Crystal	Space group	Case	Method	Remark	Result	measured
ordered SnS₁.₅Se₀.₅	Imm2	-	PBEsol	-	ΔHf -0.42 eV per atom	-
SrRh₂Ga₂	I4/mmm	-	r2SCAN	-	principal component of the electric field gradient at the gallium site 2.75 ×10²¹ V/m²; ηQ(Ga) 0.00; magnitude of CQ(Ga) 11.4 MHz; highest nuclear quadrupole resonance frequency of gallium 5.68 MHz	-
BaMo₂TeO₉	P2₁	-	r2SCAN	-	volume 14.2 Å³/atom	volume = 14.07 Å³/atom (293 K, diffraction)
FeNi₇	P4/mmm	double counting: fixed, bands: r2scan, kelvin: 600	r2SCAN+DMFT at 600 K with a fixed double counting	-	minimum of the magnetic-ion character at the VBM and at the CBM (DMFT, 0 if gapless or if the gap is set by a wide band) 0.00 %	-
FrRbNaSb	P3̄m1	-	r2SCAN+rVV10	-	magnitude of CQ(Sb) 4.70 MHz; highest nuclear quadrupole resonance frequency of antimony 1.41 MHz	-
amorphous Al62Hf38 oxynitride with 19% N	-	-	r2SCAN+rVV10	a learned potential made the glass	phonon heat capacity Cv(100 K) in the harmonic approximation 0.139 J/g·K; phonon heat capacity Cv(150 K) in the harmonic approximation 0.224 J/g·K; phonon heat capacity Cv(200 K) in the harmonic approximation 0.297 J/g·K; phonon heat capacity Cv(250 K) in the harmonic approximation 0.356 J/g·K; phonon heat capacity Cv(300 K) in the harmonic approximation 0.402 J/g·K; phonon heat capacity Cv(400 K) in the harmonic approximation 0.463 J/g·K	-
MgPtZn2	I4/mmm	-	r2SCAN	-	ħΩ_p 6.7 eV; Fermi velocity vF (rms) 1.09 ×10⁶ m/s; density of states at the Fermi level for both spins 0.21 per eV per atom; electron–phonon coupling constant λ 0.30; transport e-ph coupling strength (λtr) 0.32; phonon energy at which the cumulative transport electron-phonon coupling reaches half its total 9.9 meV	-
Cu₂SiTe₃	Pnnm	temperature: 900, bands: hse06, carriers: holes, doping: 19	strained cells' levels (r2SCAN, without spin-orbit coupling)	-	deformation potential E_def of the valence band 2.9 eV	-
Y₃Co₆Sn₅	Immm	-	r2SCAN	-	orbital-resolved DOS at EF for Y 4d (eV⁻¹ per Y atom) 0.55; orbital-resolved DOS at EF for Co 3d (eV⁻¹ per Co atom) 0.85; orbital-resolved DOS at EF for Sn 5s (eV⁻¹ per Sn atom) 0.029; orbital-resolved DOS at EF for Sn 5p (eV⁻¹ per Sn atom) 0.30	-
TiTa₅C₆	C2/m	-	r2SCAN	-	bulk modulus 327 GPa	-
CsNbO₃	P2₁/c	T/K = 600	r2SCAN	-	median phonon MFP for thermal transport 1.2 nm; median group velocity of heat-carrying phonons 1.4 km/s; median relaxation time of heat-carrying phonons 1.6 ps	-
AgTe₂F₉	P1̄	-	HSE06	-	theoretical VBM–CBM gap 5.50 eV	-